Computed values

PBEsol with the coupling to phonons predicts that Nb3Si2 [P4/mbm] has an electronic specific heat coefficient γ of 14.53 mJ/(mol K²).

DFT-LDA gives a 2D form of InGaS2 (parallel-stacked bilayer with S directly above non-interfacial S) (remark: doubtful) a valence band maximum below the vacuum level of 5.77 eV.

PET-OMAD-S (machine-learned potential) gives ε-ZrH2 [I4/mmm, tetragonal] a bulk modulus B of 128 GPa. In experiments on ZrH2 (I4/mmm), the bulk modulus is 125 GPa.

HSE06@PBE predicts that SrC2-II has a calculated largest energy gap near the Fermi level of 3.433 eV and a calculated energy separation between the highest filled and lowest empty states of 3.433 eV.

PET-OMAD-S (machine-learned potential) predicts that NbP [I41md, tetragonal] has a stiffness matrix element C44 of 91.17 GPa, a VRH Poisson's ratio of 0.276, a vL (polycrystal) of 6.752 km s⁻¹, a polycrystalline transverse sound velocity of 3.757 km s⁻¹ and a θD from elastic constants of 498.8 K. When it is measured, the C44 is 109 GPa (tetragonal non-centrosymmetric, single crystal, 77 K, ultrasound pulse-echo).

r2SCAN+rVV10 predicts that LiVO3 [P21/m, monoclinic] has a crystal density of 3.33 g/cm3 and a crystal binding energy relative to isolated atoms of 5.56 eV/atom. Measurements on LiVO3 (monoclinic, C2/c) find a density of 3.0005 g/cm³.

GGA-PBEsol predicts that ε-HfH2 (+1.6% equibiaxial strain in (001), other strain components zero) has an electron-phonon resistivity at 300 K of 11.9 μΩ cm.

GGA-PBE predicts that Cu2As [P4/nmm] has a density of states N(E) averaged over approximately EF ± 0.2 eV of 0.359 states/eV per atom.

r2SCAN meta-GGA gives chalcopyrite MgGeP2 a crystal density of 2.98 g/cm3 and an energy above the convex hull of competing phases of -4 meV per atom. Measurements on MgGeP2 (sphalerite, F-43m) find a density of 2.92 g/cm³ (298 K, X-ray).

DFT-LDA predicts that body-centered cubic Ta has a density of states N(E) averaged over approximately EF ± 0.2 eV of 1.274 states/eV per atom, a mean Fermi speed of 6.366 10⁵ m/s, an unscreened plasma energy averaged over polarisation directions of 9.439 eV and a (ρλ)_avg over directions of 3.982 10⁻¹⁶ Ω m². When it is measured, the plasma energy is 6.2 eV.

r2SCAN meta-GGA gives TmCd3 [Cmcm, orthorhombic] (remark: 4f moments left out) a magnetic moment of 0.00 μB/atom.

PET-MAD-S 1.6 (machine-learned potential) predicts that rhombohedral LaAlO3 has a Tr(κL)/3 at 300 K of 10.64 W/(m·K), a phonon thermal conductivity perpendicular to the c-axis at 300 K of 10.15 W/(m·K), a κL along the c axis at 300 K of 11.62 W/(m·K) and an isotropic average of the lattice thermal conductivity tensor at 300 K in the absence of isotopic disorder of 10.65 W/(m·K). In experiments on it, the thermal conductivity is 0.32 W/(cm K), or 32 W/(m K) (single crystal, substrate at superconducting YBCO bolometer operating temperature).

HSE06 hybrid DFT gives LuScO3 [Ibca, orthorhombic] an atomic volume of 12.9 Å³ per atom.

GGA-PBE predicts that L12 LaSn3 [Pm-3m] has a density of states N(E) averaged over approximately EF ± 0.4 eV of 0.583 states/eV per atom.

GGA-PBEsol predicts that CaAl2Si2-type BaCd2As2 [P-3m1] has an isotropic shear modulus μ (Hill approximation) of 28.33 GPa, a Hill-averaged Young's modulus of 71.84 GPa, a stiffness matrix element C11 of 98.89 GPa, a stiffness matrix element C12 of 31.18 GPa and a stiffness matrix element C13 of 29.92 GPa.

r2SCAN meta-GGA predicts that Cs3Li3As2 [P-3m1, trigonal] has an enthalpy of formation of -0.52 eV/atom.

GGA-PBEsol gives NaAg2 [Fd-3m, cubic] (under biaxial strain of +1% in the (001) plane) a ρ × λ parallel to the c axis of 13.84 10⁻¹⁶ Ω m², a strain energy per atom of 1.036 meV per atom and a mean in-plane stress (negative in compression) of 0.795 GPa.

r2SCAN meta-GGA gives Zn(OH)F [Pnma, orthorhombic] a magnetic moment of 0.00 μB/atom.

GGA-PBEsol gives Cr2GaAs [P21, monoclinic] an a-axis length of 4.691 angstrom, a lattice parameter b of 4.700 angstrom, a lattice constant c of 4.756 angstrom, a crystal density of 7.879 g/cm3, a ⟨dNN⟩ of 2.382 angstrom and a β (conventional cell) of 92.12 °.

GGA-PBEsol gives breithauptite (NiSb) [P63/mmc, hexagonal] (at 15 GPa) a lowest optical phonon frequency at Γ (imaginary shown as negative) of 167.0 cm-1, a basal-plane resistivity due to electron-phonon scattering at 300 K of 5.713 μΩ cm, a ρph(300 K) along c of 7.555 μΩ cm, a dimensionless electron–phonon coupling λel-ph of 0.232 and a mean free path of electrons at 300 K of 16.55 nm.

r2SCAN meta-GGA predicts that RbSbF6 [Fm-3m, cubic] has a crystal density of 2.58 g/cm3 and a crystal binding energy relative to isolated atoms of 3.83 eV/atom.

HSE06 hybrid DFT gives orthorhombic Ca2Si [Pnma, orthorhombic] a calculated energy gap of 0.71 eV. In the lab, it shows a band gap of 0.9 eV (298 K).

GGA-PBE predicts that CsCl-type CaPd [Pm-3m, cubic] (wavelength: 250, thickness: 10) has a CIE 1976 a,b chroma of 13, a solar absorptivity of a planar surface of 33 %, a T_vis (10 nm film) of 51 % and an energy width of the hyperbolic regime of 0.00 eV.

r2SCAN meta-GGA predicts that Sr2TaO3(BO3) [Cmcm, orthorhombic] has a crystal density of 5.53 g/cm3, an energy above the convex hull of competing phases of 115 meV per atom and a crystal binding energy relative to isolated atoms of 6.56 eV/atom.

GGA-PBEsol gives SrPo6Te2 [P4/nmm, tetragonal] (wavelength: 350, thickness: 10) a b* color value (+ yellow, − blue) of 7, a CIE 1976 a,b chroma of 7, a solar absorptivity of a planar surface of 10 %, a T_vis (daylight, 10 nm thick film) of 43 %, an energy width of the hyperbolic regime of 0.69 eV and an absolute reflectance anisotropy between polarizations at 350 nm of 16 points.

AM05 gives Zr2Hf3N5 [I4/mmm, tetragonal] a density of states N(E) averaged over approximately EF ± 0.2 eV of 0.306 states/eV per atom.

HSE06 hybrid DFT gives BaSn(BO3)2 [P312, trigonal] a calculated Eg^dir of 4.83 eV.

r2SCAN meta-GGA gives PbV2O6 [C2/m, monoclinic] a conduction-band effective mass of 8.03 m₀.

GGA-PBEsol predicts that alpha-GeTe [R3m, rhombohedral] (under biaxial strain of -3% in the (0001) plane) has a strain perpendicular to the (0001) plane of 2.924 %.

GGA-PBE gives CsCuHfSe3 [Cmcm] a crystal density of 6.21 g/cm3 and a crystal binding energy relative to isolated atoms of 4.21 eV/atom.

rev-vdW-DF2 gives a 2D form of α-GeSe [Pnma, orthorhombic] (number of layers: 3) (remark: doubtful) a cleavage energy Ecl of 0.46 J/m^2.

an optimally tuned hybrid (PBE-based, with a spin-orbit correction) gives Li5OBr3 [Immm, orthorhombic] a calculated band gap indirectness (E_dir − Eg) from the optimally tuned hybrid of 0.00 eV.